DFT results

Ca₂Tl₈Pb (space group P4/mmm) by r2SCAN → calculated band gap with SOC 0.00 eV
NbW₃Fe₈ (space group P3m1) by r2SCAN → calculated band gap with SOC 0.00 eV
V₆PtAl (space group Pm3̄) by r2SCAN → calculated band gap with SOC 0.00 eV
La₃Co₂Sn₇ (space group Cmmm) by r2SCAN → calculated band gap with SOC 0.00 eV
DyPtSn (space group P-62m) by r2SCAN (remark: 4f levels left out) → calculated band gap with SOC 0.00 eV
PbMg₇PdSn₁₅O₄₀ (space group Pm) by HSE06 → calculated band gap with SOC 1.78 eV, crystal density 5.75 g/cm³, E_hull (compound itself excluded from the hull) 67 meV per atom
La₂Bi₂O₇ (space group Fd3̄m) by HSE06 → calculated band gap with SOC 0.00 eV
AgBiVO5 (space group C2/c) by r2SCAN → calculated band gap with SOC 0.00 eV
AgTe (space group C2/m) by r2SCAN+rVV10 → calculated band gap with SOC 0.00 eV [experiment: AgTe (orthorhombic, Pnma): band gap 0.73 eV]
Cu₅Au₆As (space group Immm) by r2SCAN → calculated band gap with SOC 0.00 eV
Ca5MnPb3 (space group P63/mcm) by r2SCAN → calculated band gap with SOC 0.00 eV [experiment: band gap 0 eV (metallic, no gap)]
Sr₆CaSn₃N₂ (space group Cmmm) by HSE06 → calculated band gap with SOC 0.00 eV